Simulation summary

TiRh5 (#65), under uniaxial strain of +2% in the [001] direction by WC => D(E) averaged from about 0.2 eV below to about 0.2 eV above EF 1.111 states/eV per atom
Th3Bi4 (#220) by r²SCAN+rVV10 => bulk-to-shear modulus ratio 1.87, longitudinal speed of sound 3.39 km/s, transverse acoustic velocity 1.90 km/s, mean sound velocity vm 2.11 km/s, ΘD 199 K, κph,min 0.40 W/m-K
Mo3Se4S2 (P3m1) by r²SCAN+rVV10 and r²SCAN => averaged LO-phonon energy ELO 37 meV
dizirconium silicide(103) slab (#140) by r²SCAN+rVV10 => E_vac − EF 3.68 eV
Sc2Ni (#227) by r2SCAN meta-GGA => color coordinate L* 78, CIE a* -2, b* value -3, colour coordinate C* (CIELAB) 4
BiCu4O3 (#2) by r²SCAN+rVV10 => theoretical density 8.05 g cm⁻³, formation energy with respect to competing phases 72 meV/atom, atomisation energy per atom 4.11 eV per atom, DOS at the Fermi level 0.04 per eV per atom
Nb3MoCu2Al6 (#156), under +4.5% shear between [11-20] and [0001] by r2SCAN meta-GGA => average nearest-neighbour interatomic distance 2.567 Å, shortest Mo–neighbor distance in the first coordination shell 2.813 Å, longest center-to-vertex distance in the Mo coordination polyhedron 3.199 Å
Si5C3 (#160), under uniaxial strain of -2% in the [0001] direction by Tersoff (force field) => frequency of the lowest Γ-point optical mode (negative values denote imaginary frequencies) 131.1 cm-1
Mn4Al3 (I4/mmm) by GGA-PBEsol => elastic tensor component C33 231.7 GPa, elastic tensor component C44 189.8 GPa, Poisson's ratio νH in the Hill approximation 0.238, longitudinal sound velocity vl (polycrystalline) 7.586 km/s, shear sound speed (polycrystalline) 4.446 km/s, elastic-constant Debye temperature TD 646.2 K
V3Pd2 (#139) by r2SCAN meta-GGA => dNN(V–V) 2.56 Å, V–Pd nearest-neighbor distance 2.62 Å
double perovskite Sr2DyNbO6, vanadium substituting for niobium by r²SCAN with HSE06 band edges (remark: further charges may be stable) => unpaired electron count at charge +2 0.00, unpaired electron count at charge 0 0.00, unpaired electron count at charge -1 1, unpaired electron count at charge -2 2
Sc2MgAu4Zn (#166) by r2SCAN meta-GGA => ⟨ε2^inter⟩ (800–2500 nm) 36
Sr2Cu3AgSb4 (#115) by r2SCAN meta-GGA => formation energy from the elements -0.50 eV per atom
Rb2CrCl2Br2 (I4/mmm), spins alternating (101) planes by HSE06 hybrid DFT => largest single-site spin moment (m_max) 3.673 μ_B
Sc2VRe3 (#166) by r2SCAN meta-GGA (remark: the magnetic order is undecided) => maximum magnetic moment on an individual atom 0.21 μ_B, μ0M 0.02 T, abs(P(EF)) 4 %, energy of the lowest non-ferromagnetic order relative to the ferromagnetic state 2 meV per magnetic atom
C13H17NO3 (#9) by r²SCAN+rVV10 shifted to the HSE06 gap => RI (long-wavelength limit) 1.65, ε∞ 2.72, index of refraction at 589 nm 1.68, long-wavelength birefringence 0.178, birefringence value (Δn) at λ = 589 nm 0.195, Abbe's number 37
Rb2NaHoF6 (#87) by r2SCAN meta-GGA (remark: 4f levels left out) => energy above the ground-state hull 0.0 meV/atom, theoretical density 4.61 g cm⁻³
Lu7Pt16Cu7BeAl (#44) by r2SCAN meta-GGA => average volume per atom 15.7 Å3/atom
BaFeTe3 (#38) by r2SCAN meta-GGA (remark: the magnetic order is undecided) => magnetic moment per atom 0.00 Bohr magnetons per atom
Al2BiSb (#122), aluminum vacancy by r²SCAN+rVV10 with HSE06 band edges (remark: further charges may be stable) => unpaired electron count at charge +1 0.00, unpaired electron count at charge -1 0.00, unpaired electron count at charge -2 1, unpaired electron count at charge -3 0.00
WCo2B4 (#71) by linear response in r²SCAN => r2SCAN electron-phonon coupling strength 0.16
Ni9Sb2As (#123) by r2SCAN meta-GGA => Drude plasma frequency 3.59 eV, RMS Fermi velocity 2.51 ×10⁵ m/s, interconnect figure of merit ρλ 10.9 ×10⁻¹⁶ Ω m², ħω_p,min 3.19 eV, Drude plasma energy (maximum over directions) 3.77 eV, electrical resistivity times electron mean free path (ρ·λ) for transport along the best axis 9.79 ×10⁻¹⁶ Ω m²
ZnMo2O4(111) slab (#227), half a plane of Mo termination above Zn, from the bulk band edges by HSE06 hybrid DFT => surface EA 1.25 eV
Cs2FeSnBr6 (#71) by r²SCAN+U+rVV10 shifted to the HSE06 gap => real part of the refractive index for E ∥ a at 589 nm 2.24, refractive index nb at 589 nm 2.23, n (E ∥ c, λ = 589 nm) 2.22
MgZnPtO4 (#74) by r2SCAN meta-GGA => Mg-projected ⟨ωph⟩ 354 cm-1, Zn-projected ⟨ωph⟩ 179 cm-1, Pt-projected ⟨ωph⟩ 203 cm-1, O-projected ⟨ωph⟩ 494 cm-1
Ag2InAlO4 (#164), mobile electrons by HSE06 + SOC => thermopower at 300 K for a doping level of 1e+18 cm⁻³ -377 μV K⁻¹, thermopower at 300 K for a doping level of 1e+19 cm⁻³ -190 μV K⁻¹, thermopower at 300 K for a doping level of 1e+20 cm⁻³ -57 μV K⁻¹
CaMgAu (#129) by r2SCAN meta-GGA => average volume of calcium atoms by Bader partitioning 15.7 Å³, average volume of magnesium atoms by Bader partitioning 7.8 Å³, average volume of gold atoms by Bader partitioning 48.2 Å³
ScSBr (#59) by r²SCAN+rVV10 => energy above the ground-state hull 0.0 meV/atom, atomisation energy per atom 5.03 eV per atom, theoretical density 3.43 g cm⁻³
rock-salt RbI (Fm-3m) by DFT-LDA => average volume per atom 44.9 Å3/atom [experiment: volume 49.21 Å³/atom (diffraction)]
CuMn2(PO4)2 (#2), T = 300 K by r²SCAN+U => median mean free path of heat-carrying phonons 40 nm, median group velocity of heat-carrying phonons 2.8 km/s, median τ of heat-carrying phonons 11 ps
Y2Rh5Zn2Sn (#127) by r2SCAN meta-GGA => Rh–Zn nearest-neighbor distance 2.47 Å, Y–Zn nearest-neighbor distance 2.76 Å, Rh–Sn nearest-neighbor distance 2.77 Å
V3WIr4 (Cmmm) by r2SCAN meta-GGA => formation energy from the elements -0.49 eV per atom